DFT (LDA) run on α-lithium oxide, at 10 GPa finished: CBM effective mass = 0.48 mₑ
DFT-PBEsol run on Mg3Y2As4 (P-43m) finished: CBM effective mass = 0.43 mₑ
DFT-PBEsol run on AlGaN2 (P-4m2, No. 115) finished: CBM effective mass = 0.23 mₑ
WC run on Al3PAs2 (P3m1, No. 156), biaxially strained by +2% in the (10-10) plane, cell otherwise fixed (remark: doubtful) finished: CBM effective mass = 0.32 mₑ
DFT-r2SCAN run on Ga2GeSiS2 (P21/m, No. 11) finished: CBM effective mass = 0.25 mₑ
GLLB-SC run on CdI2-type ZnH2O2 finished: CBM effective mass = 0.39 mₑ
mBJ run on Sc2GaN3 (I4/mmm), -4.5% uniaxial strain along [001] finished: CBM effective mass = 0.41 mₑ
r²SCAN+D4 run on indium oxide (C2/m, No. 12) finished: CBM effective mass = 0.19 mₑ [expt.: In2O3 (Ia-3): electron mass 0.3 m_e (density-of-states)]
r²SCAN+rVV10 run on KSH (R3m) finished: CBM effective mass = 0.40 mₑ
DFT (LDA) run on CsNaS (P4/nmm) finished: CBM effective mass = 0.60 mₑ
DFT-PBEsol run on ZnO (F-43m), at 3 GPa finished: CBM effective mass = 0.12 mₑ [expt.: ZnO (P63mc) at ambient pressure: electron mass 0.24 mₑ]
r²SCAN+rVV10 run on cesium peroxide (Immm, No. 71) finished: CBM effective mass = 0.60 mₑ
DFT (LDA) run on 2H-tin disulfide (P-3m1, No. 164), under biaxial strain of -1% in the (0001) plane finished: CBM effective mass = 0.33 mₑ
DFT (LDA) run on BeZnS2 (P3m1, No. 156) (remark: doubtful) finished: CBM effective mass = 0.42 mₑ
DFT-PBEsol run on B2AlP2Sb (P3m1, No. 156) finished: CBM effective mass = 0.36 mₑ
mBJ run on TiSi2C3 (P3m1) finished: CBM effective mass = 0.65 mₑ
DFT-PBEsol run on indium phosphide, uniaxial strain ∥ [001]: -2.25%, transverse dimensions constant finished: CBM effective mass = 0.05 mₑ [expt.: unstrained InP (zincblende, F-43m): electron mass 0.077 m_e (300 K)]
r²SCAN+rVV10 run on bismuth telluroiodide (Pnma, No. 62) finished: CBM effective mass = 0.32 mₑ
DFT-r2SCAN run on CaF2 (Fm-3m), at 4 GPa finished: CBM effective mass = 0.57 mₑ
DFT-PBE run on MgZnSe2 (P3m1, No. 156) finished: CBM effective mass = 0.13 mₑ
DFT-PBEsol run on cesium auride (Pm-3m, No. 221), uniaxial strain ∥ [001]: -3.6%, transverse dimensions constant (remark: doubtful) finished: CBM effective mass = 0.21 mₑ
r²SCAN+rVV10 run on MnGeTe2 (Pm) finished: CBM effective mass = 0.19 mₑ
DFT-PBEsol run on marcasite-type FeP2 (Pnnm) finished: CBM effective mass = 1.16 mₑ
DFT-r2SCAN run on Li2GeTeO6 (R3) finished: CBM effective mass = 0.56 mₑ